formula	unit cell volume (experimental) [Å³]
Pu2C3 (body-centred cubic, I-43d, Z = 8, C-rich composition)	537.7
Sb2O3 (beta, orthorhombic valentinite, Pccn, 20 atoms per cell, 20 K, powder neutron diffraction)	328.6
Nd5Mo3O16 (Pn-3n, 96 atoms per cell, diffraction)	1327
Tl4Mo5O17 (P-1, 52 atoms per cell, diffraction)	842.5